Calculated properties

Compound & Space group & System & experiment & Functional & Atomic volume [A^3/atom] \\
\hline
GeRh$_4$Zn$_3$ & No. 139 & - & - & r2SCAN meta-GGA & 13 \\
As$_2$Ba$_3$Br$_3$PSr$_3$ & No. 8 & +1.2% biaxial strain in the (010) plane & - & DFT (PBEsol) & 35 \\
WCu7 & Fm-3m & - & - & optB88-vdW & 13 \\
AlB$_6$Cr$_4$ & No. 65 & - & - & r2SCAN meta-GGA & 8 \\
monoclinic O$_3$W & No. 14 & - & volume = 13.22 Å³/atom (diffraction) & AM05 & 14 \\
Ca$_6$IrTe$_2$ & No. 189 & - & - & r²SCAN+rVV10 & 29 \\
TiSe2 & R-3m & - & TiSe2 (P-3m1): volume = 21.60 Å³/atom (diffraction) & rev-vdW-DF2 & 22 \\
In$_2$S$_{51}$Sn$_{25}$ & No. 143 & - & - & HSE06+D3 & 22 \\